Calculated properties

CeHCl₅ in C2/c by r2SCAN+rVV10 -> hole DOS mass mdh 7.0 m_e, 300 K effective density of valence-band states NV 4.6e+20 cm^-3, energy separation ΔE to the next valence band 0.00 eV
Pt₆CdSn in P4/mmm by DFT (r2SCAN) -> real dielectric function ε1(633 nm) -7.7, imaginary permittivity ε″ at 633 nm 40
O3-NaScO₂ in R3̄m by DFT (r2SCAN) -> V/N 11.6 Å^3/atom; vs experimental value: volume 11.77 Å³/atom (diffraction)
SnPt₃Ge₂ in P6/mmm by DFT-PBEsol (remark: doubtful) -> electronic density of states near the Fermi level (within about 0.2 eV) 0.632 states/eV per atom
Mn5O9F in P1, at 300 K by r2SCAN+U+rVV10 -> a-axis lattice thermal conductivity 9.4 W m⁻¹ K⁻¹, κ_lat (b axis) 55 W m⁻¹ K⁻¹, κL,c 54 W m⁻¹ K⁻¹
Ca₂AgAl₇ in P4̄m2 by DFT (r2SCAN) -> heat of formation -0.26 eV per atom
CrAu₄Zn₃ in R3̄m by DFT (r2SCAN) -> maximum sphere-projected spin moment 3.72 Bohr magnetons
TiNbCAs in P6₃mc by DFT (r2SCAN) -> plasma energy 2.55 eV, RMS Fermi velocity 4.12 ×10⁵ m/s, ρλ 35.6 ×10⁻¹⁶ Ω m², smallest principal plasma frequency 2.46 eV, maximum plasma frequency 2.72 eV, ρλ product along the best axis 35.5 ×10⁻¹⁶ Ω m²